Calculated properties

Compound & Symmetry & Case & Functional & Volume [Å³/atom] & measured \\
\hline
La$_2$Ca$_5$C & R-3m & - & DFT (PBE) & 36.3 & - \\
Pb$_7$Rh & R-3 & - & r2SCAN meta-GGA & 29.1 & - \\
wurtzite CdTe & P63mc & - & RPBE & 37.4 & CdTe (F-43m): volume = 34.01 Å³/atom (diffraction) \\
linzhiite (iron disilicide) & - & - & r2SCAN meta-GGA & 12.2 & volume = 12.88 Å³/atom (diffraction) \\
VGeSi & I4mm & - & r2SCAN meta-GGA & 13.5 & - \\
B2 MgRh & - & - & r2SCAN meta-GGA & 14.8 & volume = 14.88 Å³/atom (diffraction) \\
Cd$_2$Ag$_4$Sr & I4/mmm & - & r2SCAN meta-GGA & 21.3 & - \\
rock salt barium sulfide & Fm-3m & +1.5% biaxial strain parallel to (111) & DFT (PBE) & 34.7 & unstrained BaS (Fm-3m): volume = 32.58 Å³/atom (diffraction) \\
KSnP & P63mc & - & r2SCAN meta-GGA & 29.6 & - \\
Al$_2$ScLuO$_6$ & Pmc2$_1$ & - & r2SCAN meta-GGA & 9.6 & - \\
BaAu3 & P6/mmm & - & r2SCAN meta-GGA & 28.2 & - \\
orthorhombic silicon disulfide & - & +2.4% biaxial strain parallel to (100) & PBE+D3(BJ) & 24.4 & unstrained SiS2 (Ibam): volume = 24.96 Å³/atom (diffraction) \\
V2OBr4 & C2/m & - & r²SCAN+rVV10 & 23.2 & - \\
BaCdSbP & I4/mmm & - & r²SCAN+rVV10 & 28.1 & - \\
Li$_5$CsS$_3$ & Pnnm & - & r2SCAN meta-GGA & 20.3 & - \\
ordered Hf$_{0.5}$Ti$_{0.5}$H$_2$ & P4/mmm & - & DFT-LDA & 7.6 & - \\
titanium monosulfide & P6$_3$/mmc & - & PET-OMAD-S (machine-learned potential) & 14.3 & volume = 15.18 Å³/atom (diffraction) \\
germanium dichloride & P-3 & - & r²SCAN+rVV10 & 26.2 & - \\
scheelite-type sodium cerium molybdate & I-4 & - & r2SCAN meta-GGA & 13.6 & - \\
rutile iridium oxide & - & under 3 GPa pressure & r2SCAN meta-GGA & 10.5 & IrO2 (P42/mnm) at ambient pressure: volume = 10.68 Å³/atom (diffraction) \\
AuRbO$_2$ & Cmcm & - & HSE06 hybrid DFT & 22.1 & volume = 20.89 Å³/atom (diffraction) \\
antifluorite rubidium selenide & - & - & DFT (PBE) & 44.6 & volume = 42.97 Å³/atom (diffraction) \\
Al$_4$As$_3$N & P-43m & - & GFN1-xTB (tight binding) & 18.9 & - \\
HfZn & Pm-3m & - & r2SCAN meta-GGA & 17.6 & - \\